Simulation summary

* DyPaN2Se (No. 107): HSE (remark: 4f levels left out) theoretical bandgap energy 2.57 eV
* Ni2CuMg3 (No. 164): mBEEF theoretical bandgap energy 0.00 eV
* AuInSb (11-20) (No. 156), 6.1 Å thick: HSEsol theoretical bandgap energy 0.00 eV
* NiAu3 (No. 139): PBEsol+DMFT theoretical bandgap energy 0.00 eV
* Cs2AgHgBr5 (No. 36): r2SCAN+rVV10 theoretical bandgap energy 1.87 eV
* Y3Rh2Pt (No. 123), cell parameters taken from Sc3Rh2Pt: WC theoretical bandgap energy 0.00 eV
* WReB4 (No. 51): r²SCAN theoretical bandgap energy 0.00 eV
* CaBe3TeO7 (P63mc): r²SCAN theoretical bandgap energy 3.25 eV
* In2B4As3Sb3 (No. 156): HSE theoretical bandgap energy 0.00 eV
* HfPtAl (No. 194): GGA-PBEsol theoretical bandgap energy 0.00 eV
* N (No. 71), pressure: 1.5 GPa: rev-vdW-DF2 theoretical bandgap energy 6.61 eV [experiment: N2 (Pa-3): optical gap = 8.5 eV (film, 6 K, VUV absorption)]
* Tl2TiCl4F2 (No. 12): HSE theoretical bandgap energy 2.97 eV
* C4H12CuN10O8 (No. 14): HSE theoretical bandgap energy 2.80 eV
* Ni(VO)2(PO4)2·4H2O (No. 87): HSE theoretical bandgap energy 3.88 eV
* ZrTiSnS6 (No. 146), (0001) biaxial strain, ε = -1%: HSE12s theoretical bandgap energy 1.37 eV
* Li2Ba2UN4 (No. 12): HSE theoretical bandgap energy 1.94 eV
* MoAlN2 (No. 141): GGA-PBEsol theoretical bandgap energy 0.00 eV
* NbClF8 (No. 54): HSE theoretical bandgap energy 5.55 eV
* Nb2BP (P63/mmc): HSE theoretical bandgap energy 0.00 eV
* Sc6Ge2SiTe3 (C2/m): HSE theoretical bandgap energy 0.00 eV
* Pb3Cd2SeTe4 (R-3m): GW (G0W0@r2SCAN) theoretical bandgap energy 0.51 eV
* SrGa2O4 (No. 62): r²SCAN theoretical bandgap energy 3.59 eV [experiment: SrGa2O4 (phase not stated): optical gap = 4.7 eV (optical absorption)]
* MgV2O4 (No. 88): HSE theoretical bandgap energy 2.80 eV
* K2Cu2PaTe4 (No. 12): HSE theoretical bandgap energy 1.05 eV